DFT results

formula, space group, case, method, volume per atom [Å³/atom], experiment
ZrTiPd, "P4/nmm, no. 129", "biaxial ε∥ = -0.8%, (001) plane", HSE06, 17.8, -
CdO, Fm-3m, -1.5% biaxial strain in the (110) plane, rev-vdW-DF2, 13.3, unstrained CdO (Fm-3m): volume 12.95 Å³/atom (diffraction)
CaVO2, "R-3m, no. 166", -, r2SCAN+U+rVV10, 11.5, -
BaCuZn4, "C2/m, no. 12", -, r2SCAN, 20.5, -
ScHf5Rh6, "Cmmm, no. 65", -, r2SCAN, 17.1, -
cubic monocalcium silicate perovskite, -, -, r2SCAN, 9.1, CaSiO3 (P-1): volume 13.26 Å³/atom (diffraction)
Sc5Pd2Ga5, "Immm, no. 71", -, r2SCAN, 18.3, -
SnGePb4, P-3m1, at 3 GPa, r2SCAN, 34.7, -
V12Al3C8, "P63/mcm, no. 193", -, r2SCAN, 10.8, -
In3MoS2, "P-6m2, no. 187", -, r2SCAN+rVV10, 22.3, -
Ag3Sb, "Pmmn, no. 59", -, r2SCAN, 19.5, volume 19.03 Å³/atom (diffraction)
Ag3BiSe4, P-43m, -, r2SCAN, 28.3, -
PtPbSeTe, "Pmn21, no. 31", -, rVV10, 27.2, -
C9H10Cl2CuN2, "P-1, no. 2", -, r2SCAN+rVV10, 11.0, "volume 12.22 Å³/atom (298 K, diffraction)"
Cs2RbNdF6, "P21/c, no. 14", -, r2SCAN, 23.5, -
TaIrSi, "Pnma, no. 62", -, r2SCAN, 14.7, volume 14.64 Å³/atom (diffraction)
Ba3AcSb3, "Cc, no. 9", -, r2SCAN+rVV10, 39.6, -
AlTiTaO6, "P-31c, no. 163", -, r2SCAN, 10.0, -
ordered Cd0.5Hg0.25Mg0.25S, "Pmm2, no. 25", -, HISS, 24.5, -
RuNi3SiGe, "P-6m2, no. 187", -, rSCAN, 11.9, -
NaCl-type ytterbium(II) telluride, -, -, r2SCAN+rVV10, 30.2, volume 32.31 Å³/atom (diffraction)
Sr2InIrO6, "Fm-3m, no. 225", -, r2SCAN, 13.2, -
Ac4Rh3, "C2/m, no. 12", -, r2SCAN, 31.5, -
SrLa2TiN4, Cmcm, -, r2SCAN, 17.7, -